{"compound": "Mo₄Nb₃Ta", "space_group": "No. 47", "system": "uniaxially strained by +0.8% along [010]", "method": "HSE06", "remark": "without LO-TO splitting", "ω_max(Γ) [cm⁻¹]": 259}
{"compound": "Ru₂Nd₅O₁₂", "space_group": "No. 12", "method": "r²SCAN", "G [GPa]": 65, "modulus of elasticity [GPa]": 171}
{"compound": "Zn₃CdS₃Se", "space_group": "No. 160", "system": "+1.5% shear deformation between [0001] and [11-20]", "method": "optB86b-vdW", "computed Eg [eV]": 1.16}
{"compound": "VBaAs₂O₈", "space_group": "No. 14", "system": "calculated at 600 K", "method": "r2SCAN+U", "force from third-order IFCs as % of that from second-order IFCs at classical thermal displacements": 22, "100 × τ_4ph⁻¹/τ_total⁻¹ for heat-carrying modes": 27, "percentage of lattice thermal conductivity from wave-like tunnelling": 63}
{"compound": "Tl₂SrSe₂O₆", "space_group": "No. 12", "method": "r2SCAN+rVV10 shifted to the HSE06 gap", "refractive index n (λ → ∞)": 2.01, "high-frequency dielectric constant ε∞": 4.03, "n(589 nm)": 2.07, "static electronic birefringence": 0.131, "birefringence at 589 nm": 0.136, "Abbe's number": 21}
{"compound": "ZrSiO₄", "space_group": "No. 141", "system": "complex of a hydrogen interstitial and a vacant oxygen site", "method": "r²SCAN", "metastable (2+/3+) CTL above the VBM [eV]": 2.90, "metastable (−/0) CTL above the VBM [eV]": 4.48}
{"compound": "Sn₂Pb₄Se₅Te", "space_group": "No. 156", "system": "under an applied pressure of 8 GPa", "method": "GGA-PBEsol", "unit cell dimension a [angstrom]": 4.145, "lattice constant c [angstrom]": 20.38, "D_calc [g cm⁻³]": 8.700, "avg. NN distance rNN [angstrom]": 2.912, "minimum first-shell distance around Pb [angstrom]": 2.930, "first-shell Pb bond distance (max.) [angstrom]": 3.071}
{"compound": "NaTl₂SbO₄", "space_group": "No. 82", "method": "GGA-PBEsol", "lowest optical-branch frequency at the BZ center (negative for an imaginary mode) [cm⁻¹]": -54.38, "average high-frequency dielectric constant": 4.945, "directionally averaged long-wavelength refractive index": 2.224}
{"compound": "WNa₂O₄", "space_group": "No. 121", "method": "r²SCAN", "lowest optical-branch frequency at the BZ center (negative for an imaginary mode) [cm⁻¹]": 118.3, "average high-frequency dielectric constant": 2.218, "directionally averaged long-wavelength refractive index": 1.489, "birefringence (ne − no)": 0.020, "experimental value": "WNa2O4 (Fd-3m): refractive index 1.679 (powder, at 589 nm, grain immersion)"}
{"compound": "FeV₃", "space_group": "No. 123", "method": "r²SCAN", "bulk resistivity times mean free path along the axis where the product is largest [×10⁻¹⁶ Ω m²]": 10.3, "degree of transport spin polarisation [%]": -6}
{"compound": "Sr₆GeO₈", "space_group": "No. 225", "method": "r²SCAN", "Froehlich coupling parameter of the electron polaron": 2.13, "electron polaron binding energy [meV]": 131, "electron polaron effective mass [m0]": 0.61, "valence-band Fröhlich constant": 4.67, "binding energy of the hole polaron [meV]": 298}
{"compound": "RhNaCs₂H₆", "space_group": "No. 164", "method": "r²SCAN", "mean atomic volume [Å³/atom]": 19.4}
{"compound": "BaRuZnP", "system": "(100) film, about 8 Å thick (on the ordered crystal's own axes), with Os for the outermost Ru", "method": "r²SCAN", "E_vac − EF [eV]": 2.83}
{"compound": "BiSn₂Nb", "space_group": "No. 129", "method": "r2SCAN+rVV10", "net magnetization [μB/atom]": 0.00}
{"compound": "Ga₂AuZr", "space_group": "No. 123", "method": "PET-OMat-S (machine-learned potential)", "mean atomic volume [Å³/atom]": 17.8}
{"compound": "TcNaCsF₆", "space_group": "No. 163", "method": "r²SCAN", "Vzz at the Cs nucleus [×10²¹ V/m²]": -8.22, "ηQ(Cs)": 0.00, "modulus of the cesium nuclear quadrupole coupling e²Qq/h [MHz]": 0.682, "position of the highest-frequency peak in the cesium NQR spectrum [MHz]": 0.146, "Vzz at the Na nucleus [×10²¹ V/m²]": 0.66, "ηQ(Na)": 0.00}
{"compound": "Yb", "space_group": "No. 225", "method": "r²SCAN", "CIE L*": 81, "a*": -1, "yellowness (b*)": 1, "chroma in the CIE L*a*b* colour space": 1}
{"compound": "YScLi₂Se₄", "space_group": "No. 10", "method": "GGA-PBEsol", "remark": "doubtful", "static dielectric constant ε0": 20.9}
{"compound": "C₈H₇O₉Tb", "space_group": "No. 2", "method": "r2SCAN+rVV10", "average QTAIM charge of Tb [e]": 2.35, "average QTAIM charge of H [e]": 0.33, "average QTAIM charge of C [e]": 0.86, "average QTAIM charge of O [e]": -1.28}
{"compound": "Ni₂YLa", "space_group": "No. 38", "method": "r²SCAN", "interband contribution to ε2 at 3 eV": 13, "interband contribution to ε2 at 5 eV": 6.8}
{"compound": "ScNbO4", "space_group": "I41/a", "method": "r²SCAN", "formation energy [eV per atom]": -3.34}
{"compound": "BaSnS2", "space_group": "Pmc21", "method": "r2SCAN+rVV10 shifted to the HSE06 gap", "refractive index at 589 nm for light polarized along a": 3.55, "refractive index at 589 nm for light polarized along b": 2.73, "refractive index for 589 nm light polarised parallel to the c-axis": 2.85}
{"compound": "ZnBa₂Ge₂", "space_group": "No. 12", "method": "r²SCAN", "occupation n_5p per Ba atom": 6.0, "mean energy of the filled barium 5p states measured from the Fermi level [eV]": -14.01, "occupation n_3d per Zn atom": 10, "mean energy of the filled zinc 3d states measured from the Fermi level [eV]": -7.69, "occupation n_4s per Ge atom": 1.7, "mean energy of the filled germanium 4s states measured from the Fermi level [eV]": -8.22}
{"compound": "SnZnTi", "space_group": "No. 65", "method": "r²SCAN", "N(EF) [per eV per atom]": 0.51}
{"compound": "chalcopyrite SnCdAs₂", "method": "r2SCAN+rVV10", "formation energy [eV per atom]": -0.18, "experimental value": "formation enthalpy -60.7 kJ/mol"}
{"compound": "MnCe₂Rb₂Se₆", "space_group": "No. 12", "method": "r2SCAN+rVV10 shifted to the HSE06 gap", "refractive index n (λ → ∞)": 2.56, "high-frequency dielectric constant ε∞": 6.53, "n(589 nm)": 2.24, "static electronic birefringence": 0.497, "birefringence at 589 nm": 0.266, "photon energy hν at the 1 per micron onset of direct absorption [eV]": 1.45}
{"compound": "Nb₃ZrB₄", "space_group": "No. 25", "method": "r²SCAN", "interband contribution to ε2 at 0.5 eV": 33, "interband contribution to ε2 at 0.75 eV": 31, "interband contribution to ε2 at 1 eV": 33, "interband contribution to ε2 at 1.25 eV": 33, "interband contribution to ε2 at 1.5 eV": 28, "interband contribution to ε2 at 2 eV": 18}
{"compound": "CrLi₃O₄", "space_group": "No. 19", "method": "r2SCAN+U", "largest atom-resolved magnetic moment [μ_B]": 0.80, "magnetisation μ0M [T]": 0.14, "energy of the lowest non-ferromagnetic order relative to the ferromagnetic state [meV per magnetic atom]": 2}
{"compound": "RbKBeI4", "space_group": "P21/m", "method": "r2SCAN+rVV10", "occupation n_4p per Rb atom": 6.0, "barycentre of the filled part of the Rb 4p band referenced to the valence band edge Ev [eV]": -10.02, "occupation n_3p per K atom": 6.0, "barycentre of the filled part of the K 3p band referenced to the valence band edge Ev [eV]": -12.76, "occupation n_5p per I atom": 5.4, "barycentre of the filled part of the I 5p band referenced to the valence band edge Ev [eV]": -1.20}
{"compound": "Y₅N", "space_group": "No. 166", "method": "r²SCAN", "D_calc [g cm⁻³]": 4.67}
{"compound": "C₁₂H₁₂Br₂CdN₂", "space_group": "No. 15", "method": "r2SCAN+rVV10", "E_hull [meV per atom]": 150, "atomisation energy per atom [eV per atom]": 4.79, "D_calc [g cm⁻³]": 2.32}
{"compound": "Pd₆Ge₂As", "space_group": "No. 157", "method": "HISS", "D(E) averaged from about 0.4 eV below to about 0.4 eV above EF [states/eV per atom]": 0.182}